Computed values

Compound & Symmetry & System & Functional & Remark & Volume [Å³/atom] & experimental value \\
\hline
Pt2IrAg & Pmmm & - & optB88-vdW & - & 15.9 & - \\
Ba2AsTaO6 & Fm-3m & - & DFT (r2SCAN) & - & 14.3 & - \\
KNpVCl6 & P-31c & - & r²SCAN+U+rVV10 & - & 29.2 & - \\
ScRhAu2 & P4/mmm & +1.5% uniaxial strain along [110] & hybrid DFT (HSE06) & - & 16.6 & - \\
Bi4SnTe7 & P-3m1 & - & HSE06+D3 & - & 32.0 & - \\
HgCd5Se3Te3 & Pm & - & DFT (PBEsol) & - & 31.0 & - \\
Mg3Ti2Ru & P4/mmm & - & PET-OMat-S (machine-learned potential) & - & 18.9 & - \\
CdZn2Se3 & P3m1 & at 1.5 GPa & hybrid DFT (HSE06) & - & 24.4 & - \\
BaScF5 & C2/c & - & DFT (r2SCAN) & - & 13.6 & - \\
La2Rh3Ir2B4 & Fmmm & - & DFT (r2SCAN) & - & 14.3 & - \\
Ba6BiB3S12 & P2_1/c & - & HSE06+D3 & - & 24.3 & volume = 25.68 Å³/atom (293 K, diffraction) \\
ZnAu2SiS4 & Pmn2_1 & - & DFT (PBEsol) & - & 20.1 & - \\
CdCoF5 & Immm & collinear AFM, moments changing sign from one (110) plane to the next & DFT (PBEsol) & - & 14.2 & - \\
TlInSeCl6 & I-4 & uniaxial [001] strain of -2.4% & MACE-MPA-0 (machine-learned potential) & doubtful: the cell's symmetry or starting geometry may have kept it from a lower structure & 29.4 & - \\
Zr2Se2BrCl & Pmm2 & - & r²SCAN+rVV10 & - & 24.9 & - \\
HgZn3S3Te & P3m1 & - & r²SCAN+rVV10 & - & 23.0 & - \\
Sc3RuAl3Si2 & P-62m & - & DFT (r2SCAN) & - & 17.1 & - \\
TiTaNb2 & F-43m & - & hybrid DFT (HSE06) & - & 17.7 & - \\
HoAsO4 & I41/a & - & r²SCAN+rVV10 & - & 11.3 & - \\
Sc2AlF9 & P-3m1 & -0.8% biaxial strain in the (0001) plane & DFT (LDA) & - & 14.1 & - \\
FrAgF6 & R-3m & - & DFT (r2SCAN) & - & 19.0 & - \\
Ca2CdNSb & P4/mmm & - & optB86b-vdW & - & 21.3 & - \\
Sc3AsS & P2_1/m & - & PET-MAD-S 1.6 (machine-learned potential) & - & 20.4 & - \\
Ba2Sn3O8 & C2/m & biaxial ε∥ = +1.5%, (001) plane & hybrid DFT (HSE06) & - & 16.4 & - \\